MgBeF4 in Ia-3d by a hybrid's calculation of manganese's light (HSE06 ΔSCF on r2SCAN+U's structure, scaled to measurement) -> Mn²⁺ photoluminescence (PL) energy 2.38 eV
Ca$_{11}$Al$_{14}$O$_{32}$ (calcium aluminum oxide) in C2 by a hybrid's calculation of manganese's light (HSE06 ΔSCF on r2SCAN+U's structure, scaled to measurement) -> Mn²⁺ photoluminescence (PL) energy 1.992 eV
Sr$_{3}$CaTa$_{2}$O$_{9}$ (strontium calcium tantalum oxide) in P2$_{1}$/c, ion: Mn2+ by a hybrid's calculation of manganese's light (HSE06 ΔSCF on r2SCAN+U's structure, scaled to measurement) -> Mn²⁺ photoluminescence (PL) energy 1.86 eV
TlCaCl$_{3}$ (thallium calcium chloride) in Cmcm by a hybrid's calculation of manganese's light (HSE06 ΔSCF on r2SCAN+U's structure, scaled to measurement) -> Mn²⁺ photoluminescence (PL) energy 2.105 eV